At the PET-MAD-S 1.6+D3(BJ) (machine-learned potential) level, a sheet of InS in P63/mmc (2 layers) shows a cleavage energy of 0.32 J/m2.
According to DFT (r2SCAN), FeCaLiN₂ in C2/m has a net moment of 0.00 μB/atom.
At the PET-OMAD, anharmonic (SCPH), static frequency at 300 K (on a structure that the potential relaxed and DFT didn't) level, InTlCl₂ in Fm3̄m (temperature: 300) shows a static frequency of the lowest optical mode at Γ at 300 K by SCPH in a learned potential of 41 cm⁻¹.
In experiments on MoP (P-6m2), a = 3.23, c = 3.2 Å (WC type) and the density is 7.34 g/cm³ (hexagonal, 298 K). According to DFT-PBEsol, hexagonal MoP has a lattice constant a of 3.208 Å, a lattice constant c of 3.171 Å, a density of 7.458 g/cm³, a mean distance to the nearest neighbour of 2.438 Å, a shortest distance from Mo to its first shell of neighbours of 2.438 Å and a longest distance from Mo to its first shell of neighbours of 2.438 Å.
At the r²SCAN, from the optical spectrum level, Al₃ZnPd₄ in R3 shows a plasma energy of the free electrons of 5.64 eV.
According to DFT-PBEsol, AlIn₂As₂Sb in I4̄m2 has a shear modulus (Hill average) of 25.89 GPa, a Young's modulus (Hill average) of 67.02 GPa, an elastic constant C11 of 95.24 GPa, an elastic constant C12 of 28.56 GPa, an elastic constant C13 of 42.34 GPa and an elastic constant C33 of 72.73 GPa.
At the DFT (r2SCAN) level, MnTcB in P6₂22 shows a largest atomic moment of 3.00 μB, a magnetisation of 0.00 T, a size of the spin polarisation at Fermi level of 0.0 % and a lead of parallel spins over the best other order of -282 meV per magnetic atom.
Experiment gives unstrained TaKO3 (Pm-3m) a smallest direct gap of 4.35 eV (single crystal, spectroscopic ellipsometry). At the HSE06@PBE level, cubic TaKO₃ (-4.5% uniaxial strain along [001], other dimensions held) shows a calculated smallest direct gap of 4.552 eV.
According to r²SCAN+rVV10, MnCu5 in P2/m has a calculated band gap of 0.00 eV.
At the DFT (r2SCAN) level, CdAuCa in Pnma shows an energy of formation of -0.67 eV/atom.
According to DFT-PBE, YBC3 in Pmc21 has a volume of 9.9 Å³/atom.
At the DFT (r2SCAN) level, Na₄B₂O₅ in C2/c shows an energy of formation of -2.20 eV/atom.
According to DFT-PBEsol, alpha-LiAlO2 in R-3m (+1.6% biaxial strain in the (11-20) plane) has a mean electron mass of 0.50 m_e.
At the DFT-PBE level, Nb2AlC MAX phase in P63/mmc shows a volume of 14.6 Å³/atom.
At the DFT-PBEsol level, CsCl-type CdSr (+1.12% shear strain between [001] and [110]) shows a density of states within about 0.2 eV of the Fermi level of 0.683 states/eV per atom, a mean Fermi velocity of 5.764 10⁵ m/s, an energy relative to the unstrained cell of 0.264 meV/atom and a shear stress of 0.246 GPa.
According to DFT (LDA), PbBa₃Se₄ in Pm3̄m has an elastic Debye temperature of 207.1 K.
According to DFT-PBE, PtFe₃ in Fm3̄m has a density of 11.49 g/cm³, an energy above competing phases of 46 meV/atom, a cohesive energy of 5.14 eV/atom and a states at Fermi level of 0.68 per eV per atom.
According to DFT (r2SCAN), ZnCoTcZr in F4̄3m has a density of 8.76 g/cm³, an energy above competing phases of 334 meV/atom, a cohesive energy of 4.51 eV/atom and a states at Fermi level of 0.89 per eV per atom.
According to r²SCAN+rVV10, ScC₂O₃ in C2/m has a density of 2.76 g/cm³, an energy above competing phases of 313 meV/atom and a cohesive energy of 6.54 eV/atom.
At the r²SCAN+rVV10 level, Bi₂Au₃Na₂Cs in R3̄m shows an energy of formation of -0.36 eV/atom.
Measurements on HfSrO3 (Pnma) find a band gap of 6.1 eV (film, spectroscopic ellipsometry). According to DFT-PBE, orthorhombic perovskite HfSrO₃ in Pnma has a calculated band gap of 4.22 eV.
At the r²SCAN+rVV10 level, MgSnSb2 in P-4m2 shows an energy of formation of -0.17 eV/atom.
According to DFT-PBEsol, ordered Sc₀.₅Al₀.₅N in R3̄m (+1.12% shear strain between [0001] and [11-20]) has a lowest optical phonon at the zone centre (negative if imaginary) of 213.9 cm⁻¹, a mean electronic relative permittivity of 8.047 and a long-wavelength refractive index (mean over directions) of 2.837.
At the r²SCAN+D4 level, Ga₄PN₃ in P4̄3m shows an energy of mixing from GaP and GaN in the F-43m structure of 219.0 meV/atom.